Computed values

Compound  Symmetry  System  Method  Remark  Result  expt.
trigonal Ga2BP3  No. 156  -  DFT-PBE  -  frequency of the lowest Γ-point optical mode (negative values denote imaginary frequencies) 73.63 1/cm  -
tetragonal AlLaSi  No. 109  -  DFT-r2SCAN  -  mean atomic volume 22.9 A^3/atom  -
Ni3GeTe2  P63/mmc  element: Ni  DFT-r2SCAN  -  average screening-induced shift of the nickel 2p3/2 level -0.17 eV  -
rock-salt magnesium monosulfide  -  -  DFT-PBEsol  -  νH 0.216; longitudinal sound speed in the polycrystalline material 7.503 km/s; shear sound speed (polycrystalline) 4.517 km/s; Debye temperature derived from elastic moduli 574.2 K  -
triclinic V2Li3O5  No. 1  -  r2SCAN+U  -  highest magnetic moment on any atom 1.40 Bohr magnetons; E(lowest non-FM order) − E(FM) -24 meV per magnetic atom  -
tetragonal hafnium(IV) oxide  -  -  DFT-PBEsol  -  orientationally averaged electronic relative permittivity εr,∞ 5.133; long-wavelength refractive index n∞ averaged over polarisation directions 2.266  HfO2 (phase not stated): electronic permittivity = 4 (from refractive index squared), refractive index = 1.95 (infrared)
orthorhombic BeThLaSi3  No. 69  -  r2SCAN+rVV10  -  net spin moment 0.00 μB per atom  -
cubic cadmium difluoride  -  -  GW (G0W0 from PBE)  -  theoretical bandgap 5.39 eV  band gap = 8.0 eV (cubic fluorite)
tetragonal FeScSi  No. 129  -  DFT-r2SCAN  -  E_coh 5.00 eV atom⁻¹  -
orthorhombic WCr2AlO8  No. 44  -  r2SCAN+U  -  theoretical smallest valence-to-conduction band separation at the same k-point 0.44 eV  -
rhombohedral BiPb4In2  No. 166  -  DFT (LDA)  -  formation energy from the elements 0.02 eV atom⁻¹  -
magnesium monoxide (MgO)  -  -  DFT-r2SCAN  -  theoretical smallest valence-to-conduction band gap at the same k-point 5.734 eV  band gap = 7.5 eV (cubic)
monoclinic Ba4NF5  No. 10  -  DFT-HSE06  -  theoretical bandgap 2.61 eV  -
triclinic Li5O2F3  No. 2  -  DFT-r2SCAN  -  net spin moment 0.00 μB per atom  -
Li2Mg2In  R-3m  -  r2SCAN, from the optical spectrum  -  plasma frequency ωp of the free electrons 5.24 eV  -
CsCl-type PdMg  -  -  DFT-PBEsol  -  mean atomic volume 15.5 A^3/atom  volume = 15.78 Å³/atom (diffraction)
CsLiHfSe2S  Cmcm  -  DFT-r2SCAN  -  mean atomic volume 26.2 A^3/atom  -
tetragonal GaTiY  No. 129  -  DFT-PBEsol  -  frequency of the lowest Γ-point optical mode (negative values denote imaginary frequencies) 95.54 1/cm; basal-plane ρe-ph at 300 K 83.76 micro-ohm cm; phonon-limited resistivity along the c axis at 300 K 129.5 micro-ohm cm; electron-phonon coupling constant λ 0.492; average distance an electron travels between collisions at 300 K 2.238 nm  -
monoclinic sodium metaantimonite (NaSbO2)  No. 15  -  DFT-HSE06  -  mean atomic volume 16.4 A^3/atom  -
matlockite (PbFCl)  No. 129  -  DFT (LDA)  doubtful  harmonic mean of the directional hole effective masses 1.535 m_e  -
tetragonal SnSrSeS  No. 119  -  DFT-r2SCAN  -  theoretical Kane energy parameter of the lowest vertical band-to-band transition 3.34 eV; theoretical optical absorption edge minus bandgap 0.05 eV  -
BaAl2TeI6  P-1  -  r2SCAN+rVV10  -  mass density 4.39 g/cm³; energy relative to competing phases 19 meV atom⁻¹; E_coh 3.20 eV atom⁻¹  -
tetragonal Al2TiTa  No. 123  superlattice with 2/2 periodicity  PET-OMat-S (machine-learned potential)  -  formation energy from the elements -0.32 eV atom⁻¹  -
tetragonal Al3InP4  No. 121  -  HSE06@PBE  -  theoretical bandgap 2.37 eV  -
tetragonal AlGaK2Te4  No. 121  -  r2SCAN+rVV10  -  mass density 4.00 g/cm³; energy relative to competing phases 112 meV atom⁻¹; E_coh 3.11 eV atom⁻¹  -
cubic dirubidium sulfide  -  uniaxially strained by +1.5% along [001]  DFT-PBE  -  theoretical bandgap 1.99 eV  -
L12 Pd3Au  -  -  DFT-PBEsol  -  K0 198 GPa  -
tetragonal Pd2YSi2  No. 139  -  DFT-PBEsol  -  formation energy from the elements -1.02 eV atom⁻¹  -
Nb2TeSeBr6  P2  -  r2SCAN+D4  -  net spin moment 0.00 μB per atom  -
In2GaN3  P-3m1  -  DFT-PBEsol  -  K0 193 GPa  -
wurtzite CdSe  P63mc  -  DFT-PBE  -  mass density 5.34 g/cm³; energy relative to competing phases -376 meV atom⁻¹; E_coh 2.31 eV atom⁻¹  density = 5.75 g/cm³ (300 K), cohesive energy = 2.46 eV per atom (Born-Haber cycle)
hexagonal Be4TaC3  No. 194  -  DFT-r2SCAN  -  mean atomic volume 7.9 A^3/atom  -